Te₂SO₄F₆ [P2₁2₁2₁] | HSE06 | calculated band gap 5.67 eV
TiV₂SiC₄ [Pmm2] | HSE06 | calculated band gap 0.00 eV
Rb₃TiF₈ [Cmcm] | r2SCAN | calculated band gap 2.49 eV
Sr₂(CN₂)Br₂ [C2/m] | HSE06 | calculated band gap 5.19 eV
Rb₂CaCl₂I₂ [I4/mmm] | DD-r²SCANH+SOC | calculated band gap 6.52 eV
C₆H₂Cl₂N₂O [P2₁2₁2₁], lattice fixed to that of C₆H₂Br₂N₂O | HSE06+D3(BJ) | calculated band gap 2.97 eV
Ga₃Al₂As₃P₂ [Cm] | evGW0@r²SCAN | calculated band gap 2.00 eV
PbTi₃O₇ [P2₁/m], -3% [100] uniaxial strain | GFN1-xTB (tight binding) | calculated band gap 1.48 eV
RbAgHfF₆ [P-31c] | r2SCAN | calculated band gap 3.85 eV
15R-silicon carbide [R3m] | GW (G0W0@r²SCAN) | calculated band gap 3.20 eV; vs lab value: band gap = 3.05 eV (15R, indirect, exciton gap)
B2 CoGa [Pm-3m], -0.75% (111) biaxial strain | HSE06 | calculated band gap 0.00 eV
TaPtSe₃Te [Cm], -1.2% (100) biaxial strain | LDA | calculated band gap 0.00 eV
La₂Zn₂AsSbO₂ [P4mm], biaxially strained by +2.4% in the (001) plane, cell otherwise fixed | r²SCANh | calculated band gap 0.96 eV
LiBeN [P6₃/mmc] | HSE06+D3 | calculated band gap 4.86 eV
BaZnTe2O7 [Ama2] | HSE06 | calculated band gap 3.58 eV
Zn₃Ga₄ [R-3] | r2SCAN | calculated band gap 0.00 eV
NiHf₁₁O₂₄ [P1] | HSE06 | calculated band gap 2.02 eV
Cu₈PdPt [P4/m] | r²SCAN+SOC | calculated band gap 0.00 eV
In₂ZrTe₃ [C2/m], (010) surface, 6.4 Å slab | HSEsol | calculated band gap 0.43 eV
OsC₆N₄H₈Cl₄ [P-1] | r²SCAN+rVV10 | calculated band gap 0.69 eV
SrLa₂SnO₆ [R-3] | r2SCAN | calculated band gap 4.41 eV
gallium arsenide [P6₃/mmc] | PBEsol | calculated band gap 0.00 eV; vs lab value: GaAs (zincblende, F-43m): band gap = 1.42 eV (297 K, earlier measurement quoted from literature)
SrLaCu₂Ge₁₂ [I4/mmm] | GAM | calculated band gap 0.00 eV
MgMnTiS4 [Imma] | r2SCAN | calculated band gap 0.00 eV